DFT results

CaIrZnH6 (F-43m), element: H
functional: PET-MAD, harmonic (on a structure that the potential relaxed and DFT didn't)
first phononic band gap edge ratio from a machine-learned interatomic potential (upper/lower, 1 when there is no gap): 1.76
zero-point energy from a machine-learned potential: 146.1 meV/atom
vibrational entropy at 298 K by a learned potential: 157.5 J/(mol K)
harmonic vibrational heat capacity at T = 298 K using a machine-learning force field (MLFF): 114.3 J/(mol K)
MLIP-predicted mean hydrogen phonon frequency: 1116 cm⁻¹

Sc$_{16}$O$_{21}$ (P$\bar{1}$)
functional: a learned potential, harmonic, at constant volume, on a structure that the potential relaxed and DFT didn't
harmonic vibrational heat capacity at T = 298 K using a machine-learning force field (MLFF): 699 J/(mol K)

BeRh (Pm$\bar{3}$m)
functional: r²SCAN, harmonic
upper edge divided by lower edge of the lowest-frequency gap in the r2SCAN phonon spectrum (set to 1 without a gap): 1.65
E$_{ZPE}$ (r2SCAN): 54.8 meV/atom
DFT (r2SCAN) vibrational entropy at T = 298 K: 44.2 J/(mol K)

BiPbLi$_2$ (Fm$\bar{3}$m)
functional: r²SCAN+rVV10, harmonic
upper edge divided by lower edge of the lowest-frequency gap in the r2SCAN phonon spectrum (set to 1 without a gap): 3.01
E$_{ZPE}$ (r2SCAN): 26.4 meV/atom
DFT (r2SCAN) vibrational entropy at T = 298 K: 172.0 J/(mol K)

Cu$_3$Zn$_2$Be (P$\bar{3}$m1)
functional: GGA-PBEsol
directionally averaged linear coefficient of thermal expansion (CTE) at room temperature: 17.39 ppm/°C
Gruneisen gamma at room temperature: 2.226
C$_P$(T = 300 K): 144.30 J/(mol K)
entropy at 298.15 K: 197.82 J/(mol K)

orthorhombic VCaO$_3$, double counting: following, kelvin: 600
functional: PBEsol+DMFT at 600 K, paramagnetic
PM-state E$_{gap}$ (DMFT): 0.0 eV
DMFT mass enhancement 1/Z: 2.0
DMFT Sommerfeld coefficient per mole of formula units: 12.3 mJ/(mol K²)
maximum persistent local magnetic moment along one axis in the paramagnetic state (DMFT): 0.5 μB
largest equal-time local moment ⟨m_z²⟩^(1/2) from dynamical mean-field theory (DMFT): 1.58 μB
observed: VCaO3 (Pnma): Sommerfeld coefficient = 9.25 mJ/(mol K²) (below 20 K, by heat-pulse calorimetry, on a polycrystal)

ordered Cd$_{0.5}$Zn$_{0.5}$S$_{0.5}$Se$_{0.5}$ (P3m1)
functional: GGA-PBEsol
frequency of the lowest Γ-point optical mode (negative values denote imaginary frequencies): 46.49 cm⁻¹
directionally averaged linear coefficient of thermal expansion (CTE) at room temperature: 5.473 ppm/°C
linear thermal expansivity normal to the c-axis at room temperature: 6.338 ppm/°C
linear thermal expansivity along c at room temperature: 3.743 ppm/°C
Gruneisen gamma at room temperature: 0.623
C$_P$(T = 300 K): 46.88 J/(mol K)

ordered Sn$_{0.25}$Si$_{0.75}$C (P$\bar{4}$3m)
functional: GGA-PBEsol
one-third of the trace of the high-frequency dielectric tensor: 8.017
directionally averaged linear coefficient of thermal expansion (CTE) at room temperature: 2.839 ppm/°C
Gruneisen gamma at room temperature: 0.774
C$_P$(T = 300 K): 30.18 J/(mol K)
entropy at 298.15 K: 22.72 J/(mol K)
zero-frequency electronic refractive index (directional average): 2.831

PtScGe (Pnma)
functional: PBEsol, quasi-harmonic to first order, at constant pressure
isobaric heat capacity C$_p$ at room temperature (PBEsol): 72.6 J/(mol K)

hcp lithium (Li) (P6$_3$/mmc)
functional: GGA-PBEsol
directionally averaged linear coefficient of thermal expansion (CTE) at room temperature: 36.32 ppm/°C
Gruneisen gamma at room temperature: 0.787
C$_P$(T = 300 K): 23.47 J/(mol K)
entropy at 298.15 K: 26.78 J/(mol K)
observed: Li (Im-3m): linear thermal expansion coefficient = 46 10⁻⁶/K (293 K, recommended value), Grüneisen parameter = 0.93 (thermal expansion), standard entropy = 29.1 J/(mol K) (298.15 K, evaluated compilation); Li (bcc (A2), Im-3m): heat capacity = 23.64 J/(mol K) (298 K)

Zr5Ir3B (P63/mcm)
functional: a learned potential, quasi-harmonic to first order, at constant pressure, on a structure that the potential relaxed and DFT didn't
C$_p$ at room temperature (MLIP): 210.6 J/(mol K)

K$_2$TiB$_2$O$_6$ (R$\bar{3}$m)
functional: PBEsol, harmonic
upper bound over lower bound of the lowest phononic bandgap from DFT-PBEsol (taken as 1 without a gap): 1.14
ZPE (PBEsol): 86.4 meV/atom
S$_{vib}$ (298 K, PBEsol): 201 J/(mol K)

c-boron nitride (BN), P = 20 GPa
functional: GGA-PBE
directionally averaged linear coefficient of thermal expansion (CTE) at room temperature: 1.321 ppm/°C
Gruneisen gamma at room temperature: 0.789
C$_P$(T = 300 K): 15.224 J/(mol K)
entropy at 298.15 K: 6.210 J/(mol K)
observed: BN (cubic (zincblende), F-43m) at ambient pressure: linear thermal expansion coefficient = 3.5 10⁻⁶/K (273 to 673 K, approximate), heat capacity = 16.28 J/(mol K) (300 K); BN (phase not stated) at ambient pressure: standard entropy = 14.8 J/(mol K) (298 K)

TaHoB$_4$ (P6/mmm)
functional: PBEsol, harmonic
PBEsol highest phonon frequency ω$_{max}$: 810 cm⁻¹
GGA-PBEsol frequency of the leading phonon instability (negative, 0 if absent): 0 cm⁻¹
lowest zone-centre optic phonon wavenumber calculated with PBEsol (negative when imaginary): 146 cm⁻¹
isochoric heat capacity at T = 298 K from harmonic lattice dynamics (DFT-PBEsol): 97.8 J/(mol K)

YTcSi (P4/nmm), element: Y
functional: PBEsol, harmonic, at constant volume
isochoric heat capacity at T = 298 K from harmonic lattice dynamics (DFT-PBEsol): 68.1 J/(mol K)

NdZnSbO (P4/nmm)
functional: PBEsol, harmonic
S$_{vib}$ (298 K, PBEsol): 140.8 J/(mol K)
PBEsol frequency of the softest cell-doubling mode (negative values denote imaginary modes): 16 cm⁻¹
GGA-PBEsol frequency of the top Gamma-point phonon excluding the LO shift: 442 cm⁻¹
mean vibrational frequency calculated with the PBEsol functional: 183 cm⁻¹
ZPE (PBEsol): 34.0 meV/atom
upper bound over lower bound of the lowest phononic bandgap from DFT-PBEsol (taken as 1 without a gap): 1.43